Simulation summary

Bi₂O₃ [Cmce]; HSE; theoretical smallest direct gap: 2.98 eV; ρ_calc: 8.48 g/cm3 [experiment: Bi2O3 (bismite, P21/c): density = 9 g/cm³; Bi2O3 (β, tetragonal, P-421c): band gap = 2.58 eV]
KBaFeO3 [Cmce], at 300 K; r2SCAN+U; phonon frequency below which 50% of the heat is carried: 55 cm^-1; phonon frequency below which 90% of the heat is carried: 366 cm^-1
beta′-MoO₃, calculated at 600 K; r²SCAN; lattice contribution to the thermal conductivity: 2.9 W/m·K; κL (isotopically pure): 2.9 W/m·K; κL at 100 nm grain size: 2.8 W/m·K; thermal diffusivity due to phonons: 1.0 mm²/s; CV: 2.79 MJ/(m³ K); heat-capacity-weighted anharmonic phonon linewidth as a percentage of frequency: 5.2
MoN(10-10)/Ca(100) stack; r2SCAN+rVV10; shortest interatomic distance across the interface: 2.42 Å; work function difference (MoN minus Ca): 1.95 eV
NbWPd2Si2 [P21/m]; MS-PBEl; density of states within about 0.4 eV of the Fermi energy: 0.462 states/eV per atom
TaNiIrGa [I-4m2]; r²SCAN; shortest Ni–Ga bond length: 2.67 Å; shortest Ta–Ir bond length: 2.67 Å; shortest Ta–Ni bond length: 2.67 Å
ZrTi₄VN₆ [R3]; r²SCAN; density of states within about 0.4 eV of the Fermi energy: 0.432 states/eV per atom
C11b Hf₂Cu, Cu 2p core level, reference: copper, in space group 225; r²SCAN; Fermi-referenced EB: 933.23 eV; BE shift: 0.53 eV; initial-state contribution to the core-level shift: 0.75 eV; screening correction to the initial-state core-level shift: -0.22 eV
Ba₂La₃Si₃O₁₂F [P6₃/m]; r²SCAN; pressure coefficient of the band gap dE_g/dP: 48.9 meV/GPa; theoretical volumetric deformation potential of the energy gap: -5.26 eV; theoretical hydrostatic deformation potential of the lowest direct gap (dE/d ln V): -5.26 eV; B: 108 GPa
C₅FeO₅ [C2/c]; r2SCAN+D3(BJ); average volume per atom: 15.0 Å³/atom [experiment: volume = 16.01 Å³/atom (diffraction)]
Na2Pb3ZrTe6 [C2/m]; r2SCAN+rVV10; theoretical minimum vertical band gap in the presence of SOC: 0.67 eV
Sc₂InSe [R3m]; DFT-LDA; average volume per atom: 21.2 Å³/atom
CaO [F-43m]; HSE06+BSE; exciton binding energy (lowest direct state): 0.748 eV; lowest bright exciton energy: 4.619 eV; 589 nm refractive index with excitonic contributions included: 1.948 [experiment: CaO (lime, cubic, Fm-3m): refractive index = 1.84 (at 589 nm)]
Pd₅TeSe₈ [Cm]; r²SCAN; PDOS(EF) of palladium 4d orbitals per eV per atom of Pd: 0.39; PDOS(EF) of tellurium 5s orbitals per eV per atom of Te: 0.008; PDOS(EF) of tellurium 5p orbitals per eV per atom of Te: 0.46; PDOS(EF) of selenium 4p orbitals per eV per atom of Se: 0.47
Bi₃InS₆ [R3m]; r2SCAN+rVV10; shear elastic modulus: 16.5 GPa; E: 43.0 GPa; Poisson's ratio: 0.30; ρ_calc: 6.16 g/cm3; B: 30.9 GPa; universal anisotropy index A^U: 0.86
rock-salt TiC [Fm-3m], +0.75% uniaxial strain along [001]; DFT-LDA; lowest zone-center optical phonon frequency (negative if imaginary): 534.0 cm^-1
Ca0.5Pb0.5Hf0.5Ti0.5O3/BaZr0.25Ti0.75O3 on Ca0.5Pb0.5Hf0.5Ti0.5O3(001); a dielectric-dependent hybrid with spin–orbit coupling; valence-band edge of Ca₀.₅Pb₀.₅Hf₀.₅Ti₀.₅O₃ above that of BaZr₀.₂₅Ti₀.₇₅O₃: 1.133 eV; theoretical band gap of Ca₀.₅Pb₀.₅Hf₀.₅Ti₀.₅O₃: 3.176 eV; theoretical band gap of BaZr₀.₂₅Ti₀.₇₅O₃: 3.473 eV
Nb₅Ru₆Pt [Immm], (001) face, 12.7 Å slab; HISS; work function φ: 4.62 eV
Mg₃Zn₄Se₇ [R3m]; PET-MAD-S 1.6 (machine-learned potential); elastic constant C44: 18.58 GPa; νH: 0.312; longitudinal sound velocity vl (polycrystalline): 4.413 km/s; transverse sound velocity vt of the polycrystalline aggregate: 2.309 km/s; Debye temperature ΘD from the average sound velocity: 265.8 K
ZrCu4Zn4 [I4/mmm]; r²SCAN; magnitude of CQ(Cu): 11.3 MHz; position of the highest-frequency peak in the copper NQR spectrum: 5.88 MHz; electric field gradient Vzz at Zn: 1.96 ×10²¹ V/m²; EFG asymmetry parameter η at the Zn site: 0.88; magnitude of CQ(Zn): 5.78 MHz; position of the highest-frequency peak in the zinc NQR spectrum: 1.56 MHz
Sc₄Mg₃Ru [P4/mmm]; r²SCAN; shortest Sc–Ru bond length: 2.75 Å; shortest Sc–Mg bond length: 3.17 Å
InGaAl2P4 [Amm2], +0.5% biaxial strain in the (001) plane; r²SCAN; largest Al–ligand distance in the first coordination shell: 2.417 Å; out-of-plane strain normal to (001): -0.494 %
CaBi2Ta2O9 [Cmc21], Ti on Ta's site, in the growth that favours it most; r2SCAN with HSE06 band edges (remark: further charges may be stable); defect formation energy at the valence band maximum (q = +1): 0.48 eV; defect formation energy at the valence band maximum (q = -1): 2.12 eV; defect formation energy at the valence band maximum (q = -2): 6.15 eV
PtZr₆Cl₁₅ [Im-3m]; r²SCAN; mean atomic spin moment of platinum including its induced spin density: 0.05 μ_B; mean atomic spin moment of zirconium including its induced spin density: 0.12 μ_B
Li₃Sc₃USe₈ [R-3m]; r2SCAN shifted to the HSE06 gap; theoretical absorption threshold measured from the band-gap energy: 0.01 eV; direct absorption edge (α = 10 μm⁻¹): 2.02 eV; ideal solar cell efficiency η (thickness L = 0.5 μm, direct absorption): 25.5 %
NbPd₆Au₅ [Cmmm]; HSE; theoretical electronic band gap: 0.00 eV
K2TbYSe4 [P2/m]; r2SCAN+rVV10 shifted to the HSE06 gap; long-wavelength refractive index: 2.28; ε_inf: 5.18; real refractive index (589 nm): 2.42; optical anisotropy Δn in the long-wavelength limit: 0.121; birefringence value (Δn) at λ = 589 nm: 0.167; direct absorption edge (α = 1 μm⁻¹): 3.50 eV
P₂Te₂O₉ [Cc], O self-interstitial, in the growth limit that most favours this defect; r2SCAN with HSE06 band edges; defect formation energy at the valence band maximum (q = +2): 1.59 eV; defect formation energy at the valence band maximum (q = +1): 1.41 eV; defect formation energy at the valence band maximum (q = 0): 2.25 eV; defect formation energy at the valence band maximum (q = -2): 7.70 eV
CaAgPO4 [I-4]; r²SCAN; theoretical min. direct gap: 3.209 eV
CrOCl [Pmmn]; r2SCAN+U+rVV10, at 300 K with vibrations; average volume per atom: 16.0 Å³/atom
ZrSn3S4Se4 [P3m1]; DD-r2SCANH; theoretical min. direct gap: 1.226 eV
Sr₂IrPdN₂ [Pmmm]; MACE-MPA-0 (machine-learned potential); ΔEf: -0.50 eV per atom